| crystal | space group | system | method | remark | volume per atom [A^3/atom] | measured |
|---|---|---|---|---|---|---|
| Mn2Sb2O7 | C2/m | - | r2SCAN+U | - | 14.5 | Mn2Sb2O7 (P3121): volume = 11.80 Å³/atom (diffraction) |
| monoclinic PaCa<sub>2</sub>Rb<sub>3</sub>Te<sub>6</sub> | C2/m | - | r2SCAN+rVV10 | - | 37.8 | - |
| Ti2NbAl | Cmcm | - | r2SCAN | - | 16.8 | - |
| Mg4Ag5Ga2 | P2/m | - | r2SCAN | - | 18.2 | - |
| tetragonal WNb<sub>4</sub> | I4/m | - | HSE06 | - | 17.4 | - |
| cubic InCuAuHf | F-43m | - | r2SCAN | - | 17.7 | - |
| tetragonal Zr<sub>8</sub>N<sub>5</sub> | P-4m2 | - | r2SCAN | - | 15.0 | - |
| HfCoSn | P-62m | - | r2SCAN | - | 17.2 | - |
| hexagonal Yb<sub>5</sub>Ge<sub>3</sub> | P6<sub>3</sub>/mcm | - | r2SCAN | - | 25.8 | volume = 24.80 Å³/atom (diffraction) |
| monoclinic Tc<sub>2</sub>La<sub>3</sub>O<sub>10</sub> | C2/m | - | r2SCAN | - | 13.2 | - |
| monoclinic Bi<sub>2</sub>CaF<sub>8</sub> | C2/m | - | r2SCAN | - | 13.8 | - |
| tetragonal Ag<sub>8</sub>Te | I4/mmm | - | r2SCAN | - | 18.6 | - |
| tetragonal Cu<sub>3</sub>BiSe<sub>4</sub> | I-42m | - | r2SCAN | - | 23.4 | - |
| orthorhombic InB<sub>31</sub>N<sub>32</sub> | Imm2 | - | HSE06+D3 | - | 9.0 | - |
| tetragonal Ga<sub>2</sub>ZnTi | P4/mmm | - | r2SCAN | - | 14.8 | - |
| hcp Au | P6<sub>3</sub>/mmc | +0.5% uniaxial strain along [11-20] | EAM (force field) | - | 16.8 | unstrained Au (P63/mmc): volume = 17.77 Å³/atom (diffraction) |
| Mn5CoIn6 | Immm | - | HSE06 | doubtful | 22.0 | - |
| double perovskite InNaCs<sub>2</sub>Cl<sub>6</sub> | - | - | HSEsol | - | 28.8 | - |
| tetragonal PdHg<sub>2</sub>F<sub>6</sub> | P4<sub>2</sub>/mnm | - | r2SCAN | - | 15.8 | - |
| monoclinic Y<sub>6</sub>AsP<sub>3</sub>S<sub>2</sub> | C2/m | - | r2SCAN | - | 22.6 | - |
| monoclinic VGaO<sub>4</sub> | C2/m | - | PET-MAD-S 1.6+D3(BJ) (machine-learned potential) | - | 11.3 | - |
| C17H12ClNO | P-1 | - | r2SCAN+rVV10 | - | 10.1 | - |
| tetragonal SnHgSTe | P4/mmm | at 2 GPa | PET-OMAD-S (machine-learned potential) | - | 24.8 | - |
| trigonal V<sub>2</sub>HfBaO<sub>8</sub> | P-3m1 | +2% biaxial strain in the (10-10) plane | BEEF-vdW | - | 17.6 | - |
| cubic Al<sub>2</sub>Pd | Fm-3m | -0.5% biaxial strain in the (110) plane | PBEsol | - | 16.9 | - |
| wolframite-type WZnO<sub>4</sub> | - | +2% uniaxial strain along [010] | LDA | - | 10.7 | unstrained WZnO4 (P2/c): volume = 11.03 Å³/atom (diffraction) |
| orthorhombic Rh<sub>2</sub>Mg<sub>9</sub>Y<sub>3</sub> | Immm | - | r2SCAN | - | 22.6 | - |
| monoclinic Al<sub>3</sub>YbLaO<sub>7</sub> | P2<sub>1</sub> | - | r2SCAN | - | 13.1 | - |
| trigonal Sn<sub>3</sub>HfS<sub>6</sub>Se<sub>2</sub> | P3m1 | -1.5% biaxial strain in the (10-10) plane | HSE06+D3 | - | 23.6 | - |
| hexagonal Ni<sub>2</sub>La<sub>2</sub>GeSi | P-6m2 | - | r2SCAN | - | 20.9 | - |
| hexagonal Ru<sub>7</sub>Ge<sub>3</sub>Si | P-6m2 | - | r2SCAN | - | 14.8 | - |
| C2Cl4N3P | Cmcm | at 8 GPa | LDA | - | 14.4 | - |